Simulation summary

DFT-PBEsol gives IrRh<sub>3</sub> [Pm-3m] an isotropically averaged linear thermal expansion coefficient (TEC) at 300 K of 7.197 ×10⁻⁶ K⁻¹, a mean Gruneisen parameter ⟨γ⟩ (300 K) of 2.342, a heat capacity at 300 K under constant pressure of 98.84 J/(mol K) and an absolute entropy at 298.15 K of 127.00 J/(mol K).
PET-OMAD, anharmonic (SCPH), at 300 K, on a structure that the potential relaxed and DFT didn't predicts that Hg1 S4 Sc2 [Fd-3m] (temperature: 300) has a MLIP-based SCPH volume V at T = 300 K of 21.95 Å³/atom and a vibrational entropy at 300 K from SCPH with a machine-learning potential of 214.9 J/(mol K).
DFT-PBEsol gives rock-salt LiCl [Fm-3m] an isotropically averaged linear thermal expansion coefficient (TEC) at 300 K of 40.94 ×10⁻⁶ K⁻¹, a mean Gruneisen parameter ⟨γ⟩ (300 K) of 1.853, a heat capacity at 300 K under constant pressure of 48.98 J/(mol K) and an absolute entropy at 298.15 K of 57.48 J/(mol K). As measured, it has a linear thermal expansion coefficient of 44 10⁻⁶/K, a Grüneisen parameter of 1.82, a heat capacity of 48 J/(mol K) (298.15 K, evaluated compilation) and a standard entropy of 59.3 J/(mol K) (cubic, 298 K).
r²SCAN+rVV10, harmonic, at constant volume gives LiIrS2 [P-3m1] (element: Li) a molar heat capacity at constant volume at 298 K (harmonic, r²SCAN) of 87.2 J/(mol K).
PBEsol, harmonic predicts that HfTiH<sub>3</sub> [Cmme] (element: H) has a top-to-bottom frequency ratio of the lowest-lying gap in the PBEsol phonon spectrum (1 when there is no gap) of 3.74, a harmonic ZPVE at the GGA-PBEsol level of 153.3 meV atom⁻¹, a PBEsol vibrational entropy S<sub>vib</sub> at 298 K of 71.0 J/(mol K), a phonon band centre of the H sublattice (DFT-PBEsol) of 1262 cm⁻¹, a PBEsol average force constant of hydrogen of 95 N/m and a 1D u<sub>rms</sub> (H, 0 K, PBEsol) of 0.1178 Å.
PET-OMAD-S (machine-learned potential) predicts that ferroelectric lithium niobate (LiNbO3) [R3c] (16 GPa) has a lowest optical phonon frequency at Γ (imaginary shown as negative) of 181.0 cm⁻¹, an isotropically averaged linear thermal expansion coefficient (TEC) at 300 K of 9.977 ×10⁻⁶ K⁻¹, a mean Gruneisen parameter ⟨γ⟩ (300 K) of 1.606, a heat capacity at 300 K under constant pressure of 90.25 J/(mol K) and an absolute entropy at 298.15 K of 76.55 J/(mol K). Measurements on LiNbO3 (R3c) at ambient pressure find a linear thermal expansion coefficient of 11.1 10⁻⁶/K (polycrystal, 293 K) and a heat capacity of 90 J/(mol K). Measurements on LiNbO3 (hexagonal, R3c) at ambient pressure find a standard entropy of 85.4 J/(mol K) (298 K).
DFT-PBEsol predicts that rock-salt cesium fluoride (CsF) has an isotropically averaged linear thermal expansion coefficient (TEC) at 300 K of 34.62 ×10⁻⁶ K⁻¹, a mean Gruneisen parameter ⟨γ⟩ (300 K) of 1.769, a heat capacity at 300 K under constant pressure of 51.28 J/(mol K) and an absolute entropy at 298.15 K of 92.44 J/(mol K). Measurements on it find a linear thermal expansion coefficient of 31.7 10⁻⁶/K (B1, 303 to 348 K), a Grüneisen parameter of 1.49 (expansion), a heat capacity of 12.1 cal/(mol K) (298 K) and a standard entropy of 88.28 J/(mol K) (298 K).
DFT-PBEsol gives NaLi<sub>3</sub>H<sub>4</sub> [Pm-3m] (remark: doubtful) an isotropically averaged linear thermal expansion coefficient (TEC) at 300 K of 37.19 ×10⁻⁶ K⁻¹, a mean Gruneisen parameter ⟨γ⟩ (300 K) of 1.343, a heat capacity at 300 K under constant pressure of 130.88 J/(mol K) and an absolute entropy at 298.15 K of 105.04 J/(mol K).
PBEsol, quasi-harmonic to first order, at constant pressure, with the electrons' part, if any gives Zr<sub>5</sub>Ge<sub>3</sub>B [P6<sub>3</sub>/mcm] an isobaric heat capacity C<sub>p</sub> at 300 K (PBEsol) of 209.7 J/(mol K).
DFT-PBEsol gives argutite (germanium dioxide) (GeO2) (4 GPa) a lowest optical phonon frequency at Γ (imaginary shown as negative) of 144.5 cm⁻¹, an isotropically averaged linear thermal expansion coefficient (TEC) at 300 K of 4.668 ×10⁻⁶ K⁻¹, a basal-plane linear expansion coefficient α<sub>⊥</sub> at 300 K of 5.600 ×10⁻⁶ K⁻¹, a c-axis coefficient of thermal expansion (CTE) at 300 K of 2.806 ×10⁻⁶ K⁻¹, a mean Gruneisen parameter ⟨γ⟩ (300 K) of 1.123 and a heat capacity at 300 K under constant pressure of 51.57 J/(mol K). In the lab, GeO2 (crII, P42/mnm) at ambient pressure shows a heat capacity of 50.166 J/(mol K) (298.15 K). In the lab, GeO2 (rutile, P42/mnm) at ambient pressure shows a linear thermal expansion coefficient of 6.1 10⁻⁶/K (in the basal plane, 298 K) and a Grüneisen parameter of 1.166 (293 K, thermal, from Hill average bulk modulus, ultrasonic pulse). In the lab, GeO2 (tetragonal, P42/mnm) at ambient pressure shows a linear thermal expansion coefficient of 4.51 10⁻⁶/K (300 K, directional average) and a linear thermal expansion coefficient of 1.61 10⁻⁶/K (along c, 300 K).
DFT-PBEsol gives Ti3InN [Pm-3m] (remark: doubtful: differences from other cells or methods may come from unequal k-meshes, smearings or other settings) a heat capacity at 300 K under constant pressure of 107.40 J/(mol K) and an absolute entropy at 298.15 K of 126.15 J/(mol K).
PET-OMAD-S (machine-learned potential) gives cubic Laves phase HfW<sub>2</sub> a lowest optical phonon frequency at Γ (imaginary shown as negative) of 125.8 cm⁻¹, an isotropically averaged linear thermal expansion coefficient (TEC) at 300 K of 4.450 ×10⁻⁶ K⁻¹, a mean Gruneisen parameter ⟨γ⟩ (300 K) of 1.290, a heat capacity at 300 K under constant pressure of 72.18 J/(mol K) and an absolute entropy at 298.15 K of 109.08 J/(mol K).
DFT-PBE gives rock-salt strontium sulfide (SrS) [Fm-3m] an isotropically averaged linear thermal expansion coefficient (TEC) at 300 K of 14.52 ×10⁻⁶ K⁻¹, a mean Gruneisen parameter ⟨γ⟩ (300 K) of 1.497, a heat capacity at 300 K under constant pressure of 48.40 J/(mol K) and an absolute entropy at 298.15 K of 69.72 J/(mol K). In experiments on it, the linear thermal expansion coefficient is 14 10⁻⁶/K (rock salt, 298 K), the heat capacity is 48.7 J/(mol K) (298 K) and the standard entropy is 68.2 J/(mol K) (298.15 K, evaluated compilation).
DFT-PBEsol predicts that CdPt [P-6m2] has an absolute entropy at 298.15 K of 86.36 J/(mol K).
DFT-PBEsol predicts that L12 Ag<sub>3</sub>In (2.5 GPa) has a lowest optical phonon frequency at Γ (imaginary shown as negative) of 103.9 cm⁻¹, an isotropically averaged linear thermal expansion coefficient (TEC) at 300 K of 17.24 ×10⁻⁶ K⁻¹, a mean Gruneisen parameter ⟨γ⟩ (300 K) of 2.596, a heat capacity at 300 K under constant pressure of 102.16 J/(mol K) and an absolute entropy at 298.15 K of 173.16 J/(mol K). Experimentally, Ag3In (alloy, P63/mmc) at ambient pressure has a linear thermal expansion coefficient of 18.63 10⁻⁶/K (343 to 523 K, thermomechanical analysis).
a learned potential, harmonic, on a structure that the potential relaxed and DFT didn't gives Mg<sub>2</sub>B<sub>3</sub>H<sub>13</sub> [C2] an upper-to-lower edge frequency ratio of the lowest phonon band gap (machine-learning potential, 1 if no gap) of 1.21, a zero-point energy from a machine-learned potential of 200.1 meV atom⁻¹ and a harmonic lattice entropy at 298 K from ML force field phonons of 209 J/(mol K).
DFT-PBE predicts that rock-salt rubidium fluoride (RbF) [Fm-3m] has an isotropically averaged linear thermal expansion coefficient (TEC) at 300 K of 39.17 ×10⁻⁶ K⁻¹, a mean Gruneisen parameter ⟨γ⟩ (300 K) of 1.715, a heat capacity at 300 K under constant pressure of 51.26 J/(mol K) and an absolute entropy at 298.15 K of 83.82 J/(mol K). As measured, it has a linear thermal expansion coefficient of 27.5 10⁻⁶/K (295 K), a Grüneisen parameter of 1.43, a heat capacity of 50.5 J/(mol K) (298 K) and a standard entropy of 73.7 J/(mol K) (298 K).
PET-OMAD, harmonic, at constant volume, on a structure that the potential relaxed and DFT didn't gives BaCaAu<sub>2</sub> [Pmmn] a MLIP harmonic C<sub>V</sub>(298 K) of 98.0 J/(mol K).
DFT-PBEsol predicts that hcp rhenium (Re) [P6<sub>3</sub>/mmc] (2 GPa) has an absolute entropy at 298.15 K of 36.27 J/(mol K). Measurements on Re (hcp, P63/mmc) at ambient pressure find a standard entropy of 36.86 J/(mol K) (298.15 K).
r²SCAN, harmonic, at constant volume predicts that potassium scandium tungstate (KScW2O8) [C2/c] has a molar heat capacity at constant volume at 298 K (harmonic, r²SCAN) of 223 J/(mol K).
PET-OMAD-S (machine-learned potential) gives beryllium (Be) [P6<sub>3</sub>/mmc] (1.5 GPa) a lowest optical phonon frequency at Γ (imaginary shown as negative) of 472.5 cm⁻¹, an isotropically averaged linear thermal expansion coefficient (TEC) at 300 K of 11.42 ×10⁻⁶ K⁻¹, a basal-plane linear expansion coefficient α<sub>⊥</sub> at 300 K of 12.45 ×10⁻⁶ K⁻¹, a c-axis coefficient of thermal expansion (CTE) at 300 K of 9.360 ×10⁻⁶ K⁻¹, a mean Gruneisen parameter ⟨γ⟩ (300 K) of 1.307 and a heat capacity at 300 K under constant pressure of 15.66 J/(mol K). Experimentally, Be (P63/mmc) at ambient pressure has a linear thermal expansion coefficient of 12.4 10⁻⁶/K (in the basal plane, 300 K), a Grüneisen parameter of 1.16 and a heat capacity of 16.45 J/(mol K) (at STP). Experimentally, Be (hcp, P63/mmc) at ambient pressure has a linear thermal expansion coefficient of 12.4 10⁻⁶/K and a linear thermal expansion coefficient of 11.1 10⁻⁶/K (along c, 323 K, X-ray diffraction).
a learned potential, harmonic, on a structure that the potential relaxed and DFT didn't gives SrMg<sub>4</sub>Sn<sub>3</sub> [P4/mmm] (element: Sr) an upper-to-lower edge frequency ratio of the lowest phonon band gap (machine-learning potential, 1 if no gap) of 1.27, a zero-point energy from a machine-learned potential of 27.8 meV atom⁻¹, a harmonic lattice entropy at 298 K from ML force field phonons of 298.4 J/(mol K), a strontium phonon band centre from a machine-learned interatomic potential of 75 cm⁻¹ and a 1D u<sub>rms</sub> (Sr, 298 K, ML potential) of 0.133 Å.
PET-OMAD-S (machine-learned potential) gives rock-salt TaC [Fm-3m] (at 8 GPa) an isotropically averaged linear thermal expansion coefficient (TEC) at 300 K of 5.899 ×10⁻⁶ K⁻¹, a mean Gruneisen parameter ⟨γ⟩ (300 K) of 2.131, a heat capacity at 300 K under constant pressure of 36.50 J/(mol K) and an absolute entropy at 298.15 K of 45.44 J/(mol K). Experiment gives TaC (Fm-3m) at ambient pressure a linear thermal expansion coefficient of 6.29 10⁻⁶/K (293 to 1373 K), a heat capacity of 8.76 cal/(mol K) (298.15 K, low-temperature calorimetry) and a standard entropy of 10.1 cal/(mol K) (S(298.15 K) - S(0 K)).
a learned potential, harmonic, at constant volume, on a structure that the potential relaxed and DFT didn't gives Zr<sub>6</sub>RuPb<sub>2</sub> [P-62m] (element: Ru) a MLIP harmonic C<sub>V</sub>(298 K) of 216.9 J/(mol K).